- tetragonal InPS<sub>4</sub> in I-4, no. 82, +2% biaxial strain in the (001) plane: GW (G0W0 from PBE) calculated lowest direct bandgap 3.800 eV; vs observed: unstrained InPS4 (I-4): band gap = 3.44 eV
- rhombohedral CdTiPAs in R3m, no. 160, +2% biaxial strain in the (0001) plane: GW (G0W0 from PBE) calculated lowest direct bandgap 1.718 eV
- monoclinic Y<sub>3</sub>Sc<sub>2</sub>InN<sub>6</sub> in P2/m, no. 10, +1.5% uniaxial strain along [100], other dimensions held: GGA-PBE calculated lowest direct bandgap 0.626 eV
- γ-SnF2 in P41212: HSE06@PBE calculated lowest direct bandgap 4.796 eV
- GaN: SCAN calculated lowest direct bandgap 2.231 eV; vs observed: band gap = 3.51 eV (wurtzite, 2 K)
- GeSiC2 in P-4m2, +2% biaxial strain in the (100) plane, other dimensions held: GFN1-xTB (tight binding) calculated lowest direct bandgap 3.038 eV
- tetragonal PbTiO<sub>3</sub> in P4mm, no. 99: HSE06 calculated lowest direct bandgap 3.747 eV
- B1 LiH: LDA calculated lowest direct bandgap 2.539 eV
- hexagonal HgS in P6<sub>3</sub>mc, no. 186: mBJ calculated lowest direct bandgap 0.703 eV; vs observed: HgS (P3121): band gap = 2.1 eV (red form)
- cubic perovskite KTaO<sub>3</sub>, -1.2% biaxial strain in the (001) plane: HSE06@PBE calculated lowest direct bandgap 4.553 eV; vs observed: unstrained KTaO3 (Pm-3m): smallest direct gap = 4.15 eV (295 K, spectroscopic ellipsometry)
- BeTe in F-43m, at 1.5 GPa: WC calculated lowest direct bandgap 3.610 eV; vs observed: BeTe (F-43m) at ambient pressure: smallest direct gap = 4.2 eV
- Bi2Te2S, sheet, two layers, parallel, Te over Te: HSE06@PBE calculated lowest direct bandgap 1.397 eV
- InGa2AlAs4 in P-4m2: GW (G0W0 from PBE) calculated lowest direct bandgap 1.100 eV
- zinc-blende GaP in F-43m, -0.5% biaxial strain in the (001) plane: GGA-PBEsol calculated lowest direct bandgap 1.829 eV; vs observed: unstrained GaP (zincblende, F-43m): smallest direct gap = 2.8 eV (Γ15v to Γ1c)
- nantokite (CuCl): GGA-PBE calculated lowest direct bandgap 0.442 eV; vs observed: band gap = 3.4 eV (zincblende)
- orthorhombic SnSi<sub>2</sub>Ge<sub>3</sub> in Imm2, no. 44, (010)-oriented surface, 6.1 Å film, hydrogen-capped: HSE06@PBE calculated lowest direct bandgap 1.645 eV
- Janus SnSSe in P3m1, +2% biaxial strain in the (0001) plane: r2SCAN+D3(BJ) calculated lowest direct bandgap 1.389 eV
- CdTe, -0.5% biaxial strain in the (001) plane: HSE06@PBE calculated lowest direct bandgap 1.442 eV; vs observed: unstrained CdTe (sphalerite, F-43m): band gap = 1.5 eV (at Γ)
- rock-salt BaO in Fm-3m: HSE06@PBE calculated lowest direct bandgap 3.633 eV; vs observed: smallest direct gap = 3.98 eV (NaCl type, single crystal, 2 K, direct gap at X point)
- cubic ZnO in F-43m, no. 216, +1.5% biaxial strain in the (001) plane: GW (G0W0 from PBE) calculated lowest direct bandgap 1.725 eV; vs observed: unstrained ZnO (zinc blende, F-43m): band gap = 3.27 eV
- In2SeS in R3m: HSE06@PBE calculated lowest direct bandgap 1.105 eV
- chalcopyrite-type ZnSiP<sub>2</sub>, (110)-oriented surface, 13.4 Å film: HSE06@PBE calculated lowest direct bandgap 1.746 eV; vs observed: bulk ZnSiP2 (I-42d): smallest direct gap = 2.96 eV (298 K)
- 3R-AgInO<sub>2</sub>, at 5 GPa: HSE06@PBE calculated lowest direct bandgap 2.664 eV; vs observed: AgInO2 (3-layer polytype, R-3m) at ambient pressure: smallest direct gap = 3.0 eV (powder, diffuse reflectance)
- tetragonal RbNaHI in P4mm, no. 99, (110)-oriented surface, 12.3 Å film: AM05 calculated lowest direct bandgap 3.511 eV